Experimental results

Q: What unit cell volume has been measured for B3Ru7 (D10_2 (Fe3Th7 type), P63mc, 20 atoms per cell)?
A: 227.5 Å³.

Task: give the experimental result for NdRu4P12 (Im-3, Z = 2, X-ray diffraction).
Answer: unit cell volume 519 Å³

Q: What unit cell volume has been measured for HoRh6Ge4 (P-6m2, Z = 1, X-ray diffraction)?
A: 167.4 Å³.

Task: give the experimental result for Y2O2S (hexagonal, P-3m1, 5 atoms per cell).
Answer: unit cell volume 81.9 Å³

Q: What unit cell volume has been measured for AuSn (hP4, P63/mmc, 4 atoms per cell)?
A: 89.34 Å³.

Task: give the experimental result for Cu3Sn (alloy, orthorhombic long-period superlattice, Cmcm, 80 atoms per cell, 300 K, neutron powder diffraction).
Answer: unit cell volume 1142 Å³

Q: What unit cell volume has been measured for CaSiO3 (P-1, Z = 6, diffraction)?
A: 397 Å³.

Task: give the experimental result for Zr9Pd11 (I4/m, 40 atoms per cell).
Answer: unit cell volume 737.7 Å³